First-principles data

DFT (PBEsol) predicts that wurtzite CdSe (space group P63mc) has a C33 of 82.32 GPa, a C44 of 12.77 GPa, a ν (Hill average) of 0.369, a longitudinal sound velocity vl (polycrystalline) of 3.570 km/s, an aggregate shear-wave velocity VS of 1.624 km/s and a θD from the mean sound velocity of 179.0 K. In experiments on it, the C33 is 83.6 GPa (hexagonal), the C44 is 13.2 GPa, the Poisson's ratio is 0.37, the longitudinal speed of sound is 3.63 km/s, the transverse speed of sound is 1.622 km/s (polycrystal, 295 K, ultrasonic pulse-echo) and the Debye temperature is 181.7 K (at 0 K).
DFT (PBEsol) gives CuAu-ordered Ga2AsP (space group P-4m2) a C33 of 121.8 GPa, a C44 of 60.55 GPa, a ν (Hill average) of 0.241, a Vickers hardness predicted by an empirical model of 7.245 GPa, a longitudinal sound velocity vl (polycrystalline) of 5.427 km/s and an aggregate shear-wave velocity VS of 3.172 km/s.